Laboratory data

| composition | volume of the conventional unit cell [Å³], measured |
|---|---|
| K3TeH (Pm-3m, 5 atoms per cell, powder X-ray diffraction) | 153.9 |
| ThCu2Ge2 (I4/mmm, Z = 2, X-ray powder diffraction) | 174.8 |
| K2ZnSi4O10 (P212121, Z = 4, diffraction) | 999.4 |
| ScF3 (P6/mmm, Z = 3, 305 K, diffraction) | 212.2 |